DFT results

BeZnAt4 (space group C2) by optPBE-vdW -> cell volume per atom 41.6 Å³/atom
B1 ZnO, under uniaxial strain of +1.5% in the [001] direction, other dimensions fixed by rigid-ion Morse (force field) -> strain energy Es 1.906 meV/atom, tension-positive uniaxial stress 4.315 GPa
YOsGeSi (space group P21/m) by DFT (r2SCAN) -> calculated band gap in the presence of spin-orbit coupling 0.00 eV
Ba3Pd4Bi4 (space group Pmmm) by r2SCAN+rVV10 -> L* value 71, redness (a*) -2, b* 1, metric chroma C*ab 2
marcasite-type RuAs2, uniaxial [001] strain of +1% by DFT (r2SCAN) -> lowest zone-center optical phonon frequency (negative if imaginary) 133.6 cm^-1, lattice thermal conductivity at 300 K, averaged over x, y and z 33.85 W/(m K), average κL at 300 K (isotopically pure) 37.07 W/(m K); vs measured: unstrained RuAs2 (Pnnm): thermal conductivity 16 W/(m K) (polycrystal, 295 K, laser flash)
Pd3PtI4Br4 (space group P2_1) by an optimally tuned hybrid (PBE-based, with a spin-orbit correction) -> calculated direct–fundamental bandgap difference (optimally tuned hybrid functional) 0.05 eV
Ba2AgP (space group Fm-3m) by r2SCAN+rVV10 -> net magnetic moment μ 0.00 μB/atom
B6C (space group R-3m) by DFT (r2SCAN) -> interband contribution to ε2 at 0.5 eV 3.0, interband contribution to ε2 at 0.75 eV 2.0, interband contribution to ε2 at 1 eV 2.0, interband contribution to ε2 at 1.25 eV 2.7, interband contribution to ε2 at 1.5 eV 5.2, interband contribution to ε2 at 2 eV 5.3
AgSb2As (space group P4mm) by DFT (r2SCAN) -> width of the photon-energy range with hyperbolic dispersion 0.00 eV, average imaginary part of the interband relative permittivity (800–2500 nm) 79
Na2Zn3F8 (space group C2/m) by DFT (r2SCAN) -> B0 56 GPa
Mo2RuAl9 (space group P312) by DFT (PBEsol) -> cell volume per atom 14.9 Å³/atom
CuInxB1−xS2 (x = 0.625) (space group I-42d), randomly substituted solid solution by hybrid DFT (HSE06) -> calculated band gap in the presence of spin-orbit coupling 1.83 eV